RuNb₄Ta₄ [C2/m, #12]; r²SCAN; shear modulus G 66 GPa; modulus of elasticity in tension 178 GPa
LiGeSbTe3 [P3m1]; r²SCAN; shear modulus G 17 GPa; modulus of elasticity in tension 43 GPa
TaSeO₅ [P1, #1]; r²SCAN; shear modulus G 20.6 GPa; modulus of elasticity in tension 52.3 GPa; Poisson's coefficient ν 0.27; mass density 5.21 g/cm³; bulk modulus 31.5 GPa; universal anisotropy 11
ZnNiMg [Imma, #74]; r²SCAN; shear modulus G 55.7 GPa; modulus of elasticity in tension 142 GPa; Poisson's coefficient ν 0.28; mass density 5.81 g/cm³; bulk modulus 107 GPa; universal anisotropy 0.23
MnSb2Se4 [C2/m]; r²SCAN+rVV10; shear modulus G 12.8 GPa; modulus of elasticity in tension 33.5 GPa; Poisson's coefficient ν 0.31; mass density 5.58 g/cm³; bulk modulus 25.2 GPa; universal anisotropy 6.2
Ca₂N [P3̄m1, #164]; r²SCAN+rVV10; shear modulus G 14.1 GPa; modulus of elasticity in tension 37.6 GPa; Poisson's coefficient ν 0.33; mass density 2.19 g/cm³; bulk modulus 35.0 GPa; universal anisotropy 27; vs experimental value: Ca2N (R-3m): bulk modulus 45 GPa (synchrotron powder XRD in a diamond-anvil cell at room temperature)
Mn₃Sr₂O₈ [C2/m, #12]; r²SCAN; shear modulus G 54 GPa; modulus of elasticity in tension 143 GPa
NaZnSiO₄H [P2₁2₁2₁, #19]; r²SCAN; shear modulus G 33.4 GPa; modulus of elasticity in tension 87.0 GPa; Poisson's coefficient ν 0.30; mass density 3.27 g/cm³; bulk modulus 72.8 GPa; universal anisotropy 0.11
La4SiSb2 [I-42d]; r²SCAN+rVV10; shear modulus G 29.4 GPa; modulus of elasticity in tension 74.1 GPa; Poisson's coefficient ν 0.26; mass density 6.28 g/cm³; bulk modulus 50.8 GPa; universal anisotropy 0.26
Sc3PtZn3Si2 [P-62m]; r²SCAN; shear modulus G 56.6 GPa; modulus of elasticity in tension 145 GPa; Poisson's coefficient ν 0.28; mass density 6.39 g/cm³; bulk modulus 111 GPa; universal anisotropy 1.4
FeCuPrBaO₅ [P4mm, #99]; r²SCAN+U; shear modulus G 65 GPa; modulus of elasticity in tension 168 GPa
Al₄Zn₄La₃ [Immm, #71]; r²SCAN; shear modulus G 42.5 GPa; modulus of elasticity in tension 106 GPa; Poisson's coefficient ν 0.24; mass density 5.32 g/cm³; bulk modulus 68.3 GPa; universal anisotropy 0.54
AgCuHgSnSe4 [I-4]; r²SCAN+rVV10; shear modulus G 15.3 GPa; modulus of elasticity in tension 42.1 GPa; Poisson's coefficient ν 0.38; mass density 6.46 g/cm³; bulk modulus 57.5 GPa; universal anisotropy 0.96
ZnZr₇ [P4/mmm, #123]; r²SCAN; shear modulus G 36.6 GPa; modulus of elasticity in tension 96.8 GPa; Poisson's coefficient ν 0.32; mass density 6.65 g/cm³; bulk modulus 91.4 GPa; universal anisotropy 1.1
In₃NiCa₃Si₂ [P6̄2m, #189]; r²SCAN; shear modulus G 44.0 GPa; modulus of elasticity in tension 107 GPa; Poisson's coefficient ν 0.22; mass density 4.87 g/cm³; bulk modulus 63.5 GPa; universal anisotropy 0.37
Zn₂AgCa₅ [I4/mcm, #140]; r²SCAN; shear modulus G 12.1 GPa; modulus of elasticity in tension 32.1 GPa; Poisson's coefficient ν 0.32; mass density 3.11 g/cm³; bulk modulus 30.2 GPa; universal anisotropy 0.85
MoNa₃N₃ [Cc, #9]; r²SCAN; shear modulus G 29.6 GPa; modulus of elasticity in tension 75.8 GPa; Poisson's coefficient ν 0.28; mass density 3.26 g/cm³; bulk modulus 57.6 GPa; universal anisotropy 0.65
CaPtAl [Pnma]; r²SCAN; shear modulus G 33.5 GPa; modulus of elasticity in tension 89.3 GPa; Poisson's coefficient ν 0.33; mass density 7.29 g/cm³; bulk modulus 90.1 GPa; universal anisotropy 0.55
Sr3In11 [Immm]; r²SCAN; shear modulus G 12.5 GPa; modulus of elasticity in tension 34.0 GPa; Poisson's coefficient ν 0.36; mass density 6.36 g/cm³; bulk modulus 39.9 GPa; universal anisotropy 0.29
AlTh₂Si₂ [P4/mbm, #127]; r²SCAN; shear modulus G 57 GPa; modulus of elasticity in tension 143 GPa
Zn₅Cu₂Rh [I4/mmm, #139]; r²SCAN; shear modulus G 54.5 GPa; modulus of elasticity in tension 145 GPa; Poisson's coefficient ν 0.33; mass density 8.93 g/cm³; bulk modulus 143 GPa; universal anisotropy 2.4
Sn₂In₃IrLa₃ [P6̄2m, #189]; r²SCAN; shear modulus G 43.7 GPa; modulus of elasticity in tension 108 GPa; Poisson's coefficient ν 0.24; mass density 8.19 g/cm³; bulk modulus 69.0 GPa; universal anisotropy 0.24
LaAu4Sn12 [Im-3]; r²SCAN; shear modulus G 28 GPa; modulus of elasticity in tension 75 GPa
Ba2BeP2 [Ibam]; r²SCAN+rVV10; shear modulus G 23.6 GPa; modulus of elasticity in tension 60.1 GPa; Poisson's coefficient ν 0.27; mass density 4.34 g/cm³; bulk modulus 44.3 GPa; universal anisotropy 0.84
ScSiTe [P3̄m1, #164]; r²SCAN; shear modulus G 15 GPa; modulus of elasticity in tension 40 GPa
NiSi [C2/m, #12]; r²SCAN; shear modulus G 70.1 GPa; modulus of elasticity in tension 185 GPa; Poisson's coefficient ν 0.32; mass density 6.02 g/cm³; bulk modulus 152 GPa; universal anisotropy 2.3; vs experimental value: NiSi (Pnma): Young's modulus 132 GPa (average for polycrystalline thin film), density 5.99 g/cm³, bulk modulus 165 GPa (powder, 300 K, synchrotron X-ray diffraction in a diamond anvil cell)
Bi₂RuZr₆ [P6̄2m, #189]; r²SCAN; shear modulus G 54.8 GPa; modulus of elasticity in tension 142 GPa; Poisson's coefficient ν 0.29; mass density 8.71 g/cm³; bulk modulus 112 GPa; universal anisotropy 0.19
Rh₃Mg₂Dy [P3̄m1, #164]; PBEsol; shear modulus G 55 GPa; modulus of elasticity in tension 144 GPa
Pa₂GeO₆ [P1̄, #2]; r²SCAN+rVV10; shear modulus G 50 GPa; modulus of elasticity in tension 130 GPa
Sr₃GeSe₃S [R3m, #160]; r²SCAN+rVV10; shear modulus G 23 GPa; modulus of elasticity in tension 59 GPa
CaNb3O6 [P6322]; r²SCAN; shear modulus G 74 GPa; modulus of elasticity in tension 188 GPa
VInO₂F₄ [P2/c, #13]; r²SCAN+rVV10; shear modulus G 29 GPa; modulus of elasticity in tension 69 GPa